Zn0.633Cr0.367Te (space group F-43m), random alloy by r²SCAN+rVV10 -> enthalpy of formation -0.4 eV per atom
gadolinium protactinium manganese silicide GdPaMn4Si4 (space group P4/mmm, #123) by DFT (r2SCAN) -> 400–700 nm absorption cross section per volume of a sphere in water in the small-particle limit 14 μm²/μm³, 700–1350 nm absorption cross section per volume of a sphere in water in the small-particle limit 5.1 μm²/μm³
LaCm3O4Br4 (space group Amm2, #38) by r²SCAN+rVV10 shifted to the HSE06 gap -> refractive index along the a axis at 589 nm 2.14, index of refraction along b at a wavelength of 589 nm 2.14, n (E ∥ c, λ = 589 nm) 2.08
lithium osmium oxide LiOsO4 (space group P2/c, #13) by DFT (r2SCAN) -> N(EF) with SOC 0.30 per eV per atom, cohesive energy per atom with spin-orbit coupling (SOC) 4.83 eV per atom
ZnGeO3 (space group C2/c, #15), temperature: 300 K by DFT (r2SCAN) -> frequency at which the normalised accumulated lattice thermal conductivity reaches 50% 60 1/cm, frequency at which the normalised accumulated lattice thermal conductivity reaches 90% 204 1/cm
MgGeSb2O8 (space group C2/m, #12) by MACE-MPA-0 (machine-learned potential) -> enthalpy of formation -1.6 eV per atom
L12 ScAl3 (space group Pm-3m) by MS2 -> G_iso 72.0 GPa, tensile modulus (isotropic) 171 GPa, Poisson's ratio of a randomly oriented polycrystal 0.191, stiffness matrix element C11 193 GPa, stiffness matrix element C12 42.1 GPa, stiffness matrix element C13 42.1 GPa; vs experiment: shear modulus 68 GPa, Young's modulus 166 GPa (L1_2, 298 K), Poisson's ratio 0.201
RhZn2In (space group I4/mmm) by DFT (r2SCAN) -> maximum ρλ over the transport axes 23.1 ×10⁻¹⁶ Ω m²